Simulation summary

rhombohedral LaHCl [R-3m] by r²SCAN+rVV10 => density 4.37 g/cm3, cohesive energy (E_coh) 4.31 eV per atom, DOS at E_F 0.15 per eV per atom
tetragonal RbLiMgI4 [I-4] by DFT (r2SCAN) => density 3.44 g/cm3, energy relative to competing phases 15 meV atom⁻¹, cohesive energy (E_coh) 2.70 eV per atom
tetragonal Mn6FeOsIr2 [I41md] by DFT (r2SCAN) => density 11.80 g/cm3, energy relative to competing phases 58 meV atom⁻¹, cohesive energy (E_coh) 4.87 eV per atom, DOS at E_F 0.47 per eV per atom
GdPt2Ge2 [C2/m] by DFT (r2SCAN) => density 12.34 g/cm3, energy relative to competing phases 14 meV atom⁻¹, cohesive energy (E_coh) 5.56 eV per atom, DOS at E_F 0.46 per eV per atom
trigonal HfMo3N4 [P-3m1] by DFT (PBE) => density 10.31 g/cm3, energy relative to competing phases 128 meV atom⁻¹, cohesive energy (E_coh) 6.40 eV per atom, DOS at E_F 0.34 per eV per atom
cubic KBaPt4 [F-43m] by DFT (PBE) => density 12.71 g/cm3, energy relative to competing phases -62 meV atom⁻¹, cohesive energy (E_coh) 4.69 eV per atom, DOS at E_F 0.31 per eV per atom
cubic CsKZrF6 [F-43m] by DFT (r2SCAN) => density 3.16 g/cm3, energy relative to competing phases 34 meV atom⁻¹, cohesive energy (E_coh) 5.05 eV per atom
hexagonal ZrOsGa [P-62m] by DFT (PBE) => density 11.27 g/cm3, cohesive energy (E_coh) 6.20 eV per atom, DOS at E_F 0.82 per eV per atom
ZnPdF6 [R-3] by r²SCAN+rVV10 => density 5.08 g/cm3, energy relative to competing phases -80 meV atom⁻¹, cohesive energy (E_coh) 3.36 eV per atom; vs measured: density 4.9 g/cm³ (LiSbF6 type, X-ray)
tetragonal DyPdPtIn [P4/nmm] by DFT (PBE) => density 12.20 g/cm3, energy relative to competing phases 28 meV atom⁻¹, DOS at E_F 0.47 per eV per atom
cubic SrI2 [Fm-3m] by DFT (PBE) => density 4.32 g/cm3, cohesive energy (E_coh) 3.08 eV per atom; vs measured: SrI2 (Pbca): density 4.54 g/cm³ (288 to 298 K), cohesive energy 224.2 kcal/mol
CsPtSb [P63/mmc] by DFT (PBE) => density 6.96 g/cm3, energy relative to competing phases 48 meV atom⁻¹, cohesive energy (E_coh) 3.35 eV per atom, DOS at E_F 0.90 per eV per atom
monoclinic C5H4OS2 [P21] by revPBE+D3 => density 1.63 g/cm3
monoclinic BaAg2ZrSe4 [P2] by DFT (r2SCAN) => density 5.01 g/cm3, cohesive energy (E_coh) 4.13 eV per atom
tetragonal Rh3Sn4 [I41/a] by DFT (r2SCAN) => density 9.44 g/cm3, energy relative to competing phases 43 meV atom⁻¹, cohesive energy (E_coh) 4.61 eV per atom, DOS at E_F 0.54 per eV per atom
alpha-FeF3 by r²SCAN+U => density 3.66 g/cm3; vs measured: density 3.52 g/cm³ (D0_12)
Li2Mn2(SO4)3 [Fmm2] by r²SCAN+U => density 3.14 g/cm3, energy relative to competing phases 15 meV atom⁻¹
tetragonal Na8Te3F2 [I-4m2] by DFT (r2SCAN) => density 3.39 g/cm3, cohesive energy (E_coh) 2.97 eV per atom
orthorhombic BaMg2RhH8 [Pmmm] by DFT (r2SCAN) => density 3.60 g/cm3, energy relative to competing phases 35 meV atom⁻¹, cohesive energy (E_coh) 2.89 eV per atom, DOS at E_F 0.13 per eV per atom
tetragonal KPaO3 [P4/mbm] by DFT (r2SCAN) => density 6.41 g/cm3, energy relative to competing phases -63 meV atom⁻¹, cohesive energy (E_coh) 6.52 eV per atom
alpha-Hg2MoO4 by DFT (r2SCAN) => density 8.09 g/cm3, cohesive energy (E_coh) 3.94 eV per atom
tetragonal ScPtAu [I4mm] by DFT (r2SCAN) => density 13.68 g/cm3, cohesive energy (E_coh) 5.36 eV per atom, DOS at E_F 0.47 per eV per atom
Pd3Tl7 [P63mc] by DFT (r2SCAN) => density 12.18 g/cm3, energy relative to competing phases 62 meV atom⁻¹, cohesive energy (E_coh) 2.78 eV per atom, DOS at E_F 0.43 per eV per atom
2H-CuInO2 [P63/mmc] by DFT (PBEsol) => density 6.380 g/cm3, mean nearest-neighbor separation 1.915 Å, length of lattice vector a 3.310 Å, c 11.54 Å, average In-site bond length (6 nearest neighbors) 2.185 Å
Cs2MgFe(CN)6 [Fm-3m] by DFT (r2SCAN) => density 2.98 g/cm3, energy relative to competing phases -28 meV atom⁻¹, cohesive energy (E_coh) 5.55 eV per atom
orthorhombic YFeGa4 [Pmma], non-spin-polarized by DFT (r2SCAN) => density 7.02 g/cm3, cohesive energy (E_coh) 3.72 eV per atom, DOS at E_F 0.42 per eV per atom
TlSe-type TlInTe2 by DFT (r2SCAN) => density 6.990 g/cm3, mean nearest-neighbor separation 3.035 Å, length of lattice vector a 8.658 Å, c 7.281 Å, average Te-site bond length (2 nearest neighbors) 2.833 Å; vs measured: a = 8.478, c = 7.186 Å (diffraction)
tetragonal Tl4HgTe3 [I4/mcm] by DFT (r2SCAN) => density 9.21 g/cm3, energy relative to competing phases 45 meV atom⁻¹, cohesive energy (E_coh) 2.22 eV per atom, DOS at E_F 0.265 per eV per atom
tetragonal Sc3ZrSb2 [I4/mmm] by DFT (PBEsol) => density 5.83 g/cm3, DOS at E_F 0.92 per eV per atom
cubic Cs2PtHg [Fm-3m] by DFT (r2SCAN) => density 7.38 g/cm3, energy relative to competing phases 107 meV atom⁻¹, cohesive energy (E_coh) 1.94 eV per atom
orthorhombic CoRuO4 [Cmmm] by DFT (r2SCAN) => density 6.55 g/cm3, energy relative to competing phases -13 meV atom⁻¹, cohesive energy (E_coh) 4.92 eV per atom, DOS at E_F 0.17 per eV per atom
Li6CaMg2Cu [R-3m] by DFT (r2SCAN) => density 1.51 g/cm3, energy relative to competing phases 65 meV atom⁻¹, cohesive energy (E_coh) 1.87 eV per atom, DOS at E_F 0.45 per eV per atom